Simulation summary

Formula; Symmetry; Case; experiment; Method; Remark; Result
β-BaCu2S2; -; -; -; GW (G0W0 from r2SCAN); -; "Z_VBM 0.71; Z_CBM 0.79"
YBr3; R-3, #148; 2D sheet, 4-layer slab; -; PET-MAD-S 1.6+D3(BJ) (machine-learned potential); -; cleavage energy 0.19 J m⁻²
MgTiO3 (0001)/Si (111); -; -; -; r2SCAN+rVV10 with HSE06 band edges; -; "valence-band offset (film minus the substrate) -4.10 eV; conduction-band offset (film minus the substrate) 0.0464 eV"
Ca2Ru2Zn15; R-3m, #166; -; -; r²SCAN; -; formation enthalpy -0.18 eV per atom
Mg2SiS4; Fd-3m, #227; -; -; PBEsol; -; "lowest optical phonon frequency at Γ (imaginary shown as negative) 101.6 cm⁻¹; double refraction (n_e − n_o) 0.000"
ordered Mg0.125Zn0.875Se; F-43m, #216; Zr dopant on a Mg site; -; r2SCAN with HSE06 band edges; further charges may be stable; PL FWHM (300 K, hole capture, initial charge +1) 0.29 eV
RuPt; P4/mmm, #123; -; -; LDA; -; lowest optical phonon frequency at Γ (imaginary shown as negative) 169.0 cm⁻¹
β-Cu2V2O7; C2/c, #15; -; volume 13.30 Å³/atom (diffraction); r²SCAN; -; V/N 13.3 A^3/atom